DFT results

DFT (r2SCAN) predicts that ordered In₀.₆Ga₀.₄As in C2 (ε_biax = -1.2% in the (100) plane) has a V/N of 25.7 Å³ per atom.

optB86b-vdW predicts that PaCl₅ in C2/c has a V/N of 29.8 Å³ per atom. Experimentally, it has a volume of 30.38 Å³/atom (diffraction).

DFT (r2SCAN) predicts that YPt2Ge in Cmcm has a V/N of 18.0 Å³ per atom.

DFT (r2SCAN) gives MgIr in Cmmm a V/N of 15.1 Å³ per atom.